| formula | symmetry | system | functional | remark | result | expt. |
|---|---|---|---|---|---|---|
| c-BN | - | +2.4% uniaxial strain along [001] | PET-MAD-S 1.6 (machine-learned potential) | - | mean lattice thermal conductivity at 300 K 789.3 W/(m K); lattice thermal conductivity across the c axis at 300 K 779.8 W/(m K); lattice thermal conductivity along the c axis at 300 K 808.3 W/(m K); mean lattice thermal conductivity at 300 K with a single isotope of each element 1580 W/(m K) | unstrained BN (cubic, F-43m): thermal conductivity 6 W/(cm K) (300 K) |
| Ga2Te3 | I41md, no. 109 | - | r²SCAN | doubtful | mean lattice thermal conductivity at 300 K 1.466 W/(m K); lattice thermal conductivity across the c axis at 300 K 1.523 W/(m K); lattice thermal conductivity along the c axis at 300 K 1.352 W/(m K); mean lattice thermal conductivity at 300 K with a single isotope of each element 1.478 W/(m K) | Ga2Te3 (F-43m): thermal conductivity 0.5 W/(m K) (lowest value, nearly temperature independent); Ga2Te3 (defect zinc blende, F-43m): thermal conductivity 0.469 W/(m K) (lattice part) |
| Al2PSb | Pmc21 | at 2 GPa | PET-MAD-S 1.6 (machine-learned potential) | - | mean lattice thermal conductivity at 300 K 29.10 W/(m K); mean lattice thermal conductivity at 300 K with a single isotope of each element 29.55 W/(m K) | - |
| zinc-blende InSb | F-43m, no. 216 | - | r²SCAN | - | mean lattice thermal conductivity at 300 K 16.05 W/(m K); mean lattice thermal conductivity at 300 K with a single isotope of each element 16.16 W/(m K) | thermal conductivity 16 W/(m K) (300 K, lattice part) |
| zinc-blende CdSe | - | -1.6% uniaxial strain along [111] | PET-OMat-S (machine-learned potential) | - | mean lattice thermal conductivity at 300 K 9.545 W/(m K); lattice thermal conductivity across the c axis at 300 K 9.675 W/(m K); lattice thermal conductivity along the c axis at 300 K 9.285 W/(m K); mean lattice thermal conductivity at 300 K with a single isotope of each element 9.831 W/(m K) | CdSe (hexagonal, P63mc): thermal conductivity 6.9 W/(m K) (single crystal, along c, undoped); unstrained CdSe (P63mc): thermal conductivity 9 W/(m K) (295 K); unstrained CdSe (hexagonal, point group 6mm, P63mc): thermal conductivity 6.2 W/(m K) (single crystal, in the basal plane, 293 K) |
| SeSr | P63/mmc, no. 194 | - | PET-OMAD-S+D3(BJ) (machine-learned potential) | - | mean lattice thermal conductivity at 300 K 7.055 W/(m K); lattice thermal conductivity across the c axis at 300 K 6.753 W/(m K); lattice thermal conductivity along the c axis at 300 K 7.660 W/(m K); mean lattice thermal conductivity at 300 K with a single isotope of each element 7.281 W/(m K) | - |
| BiIn2Sb | P-4m2, no. 115 | - | r²SCAN | doubtful: two programs disagree under PBEsol | mean lattice thermal conductivity at 300 K 6.345 W/(m K); lattice thermal conductivity across the c axis at 300 K 6.429 W/(m K); mean lattice thermal conductivity at 300 K with a single isotope of each element 6.354 W/(m K) | - |
| Föppl-structure LiO | - | - | GGA-PBEsol | doubtful | mean lattice thermal conductivity at 300 K 6.048 W/(m K); lattice thermal conductivity along the c axis at 300 K 4.917 W/(m K); mean lattice thermal conductivity at 300 K with a single isotope of each element 6.104 W/(m K) | - |
| ferroelectric orthorhombic HfO2 | - | +2% biaxial strain in the (100) plane | PET-OMAD-S (machine-learned potential) | - | mean lattice thermal conductivity at 300 K 7.989 W/(m K); mean lattice thermal conductivity at 300 K with a single isotope of each element 8.006 W/(m K) | unstrained HfO2 (monoclinic, P21/c): thermal conductivity 1.14 W/(m K) |
| Sn4S7Se | R3m | at 3 GPa | PET-OMat-S (machine-learned potential) | - | mean lattice thermal conductivity at 300 K 6.491 W/(m K); lattice thermal conductivity across the c axis at 300 K 6.348 W/(m K); lattice thermal conductivity along the c axis at 300 K 6.776 W/(m K); mean lattice thermal conductivity at 300 K with a single isotope of each element 6.619 W/(m K) | - |